a TaN (11-20) [P-6m2]/monoclinic HfZrO4 (102) [ferroelectric hafnia (210)] stack was studied in r2SCAN+rVV10, where its shortest distance across equals 1.97 Å and its interface dipole equals 1.59 eV. hexagonal FeGe [P6/mmm] was studied in DFT-r2SCAN (remark: without LO-TO splitting), where its highest zone-center phonon equals 304 cm-1. Measurements on FeGe (cubic B20, P213) find a highest zone-centre phonon of 290 cm⁻¹ (single crystal, far-infrared reflectivity). Within MS2, InAlPSb [Pmc21] is found to have a computed band gap of 0.74 eV. Within DFT-r2SCAN, LaPrSn6 [P4/mmm] is found to have a formation energy of -0.53 eV/atom. TaTiO4 [I41md, no. 109] was studied in r2SCAN+U, where its magnetic moment equals 0.00 μB/atom. Within r2SCAN + SOC, calcium triphosphide [P-1, no. 2] (remark: The undoped crystal's own electrons and holes change the coefficient by 10 μV/K or more up to 10¹⁹ per cm³ at 300 K, up to 10²⁰ at 600 K and up to 10²⁰ at 900 K, and the second set's often at heavier doping and lower temperature too. Those values, of which some even have their sign reversed, hang on the gap, and on giving electrons and holes the same relaxation time. r2SCAN usually makes a gap too narrow. HSE06 gives these bands a gap of 0.33 eV) is found to have a undoped carriers of each sign (300 K) of 3.3e+18 per cm³, a undoped carriers of each sign (600 K) of 1.2e+19 per cm³ and a undoped carriers of each sign (900 K) of 2.6e+19 per cm³. Within DFT-r2SCAN, iridium diphosphide [P21/c, no. 14] is found to have a mean phonon frequency (Ir) of 171 cm-1 and a mean phonon frequency (P) of 376 cm-1. Ca2Cs3Br3Cl4 [Immm, no. 71] was studied in r2SCAN+rVV10, where its energy above hull equals 31 meV/atom, its cohesive energy equals 3.81 eV/atom and its density equals 3.34 g/cm³.